Experimental results

compound, source, unit cell volume [Å³]
"Ni8Ge2B3 (Pmmn, 26 atoms per cell, diffraction)", experimental, 267
"LuPdBi (half-Heusler (MgAgAs type), F-43m, Z = 4, powder X-ray diffraction)", experimental, 283
"NaScSe2O6 (Pnma, 40 atoms per cell, 298 K, diffraction)", experimental, 570
"CaCd2P2 (CaAl2Si2 type, P-3m1, 5 atoms per cell, X-ray diffraction)", experimental, 111
"Na5InTe4 (Pbcn, Z = 8, diffraction)", experimental, 2650
"Ni21Sn2B6 (C6Cr23 type, Fm-3m, 116 atoms per cell)", experimental, 1190
"ZrSnTe (P4/nmm, 6 atoms per cell, single crystal, 300 K, single-crystal X-ray diffraction)", experimental, 144
"Sr3V2O7 (tetragonal, I4/mmm, Z = 2, polycrystal, powder X-ray diffraction)", experimental, 298
"BaFe2S3 (Cmcm, 24 atoms per cell, diffraction)", experimental, 521
"Fe2W (hexagonal, P63/mmc, 12 atoms per cell)", experimental, 150
"MnGaPt (P63/mmc, 6 atoms per cell, 300 K, neutron powder diffraction)", experimental, 91
"Rh2MnSn (L21, Fm-3m, 16 atoms per cell, 298 K)", experimental, 244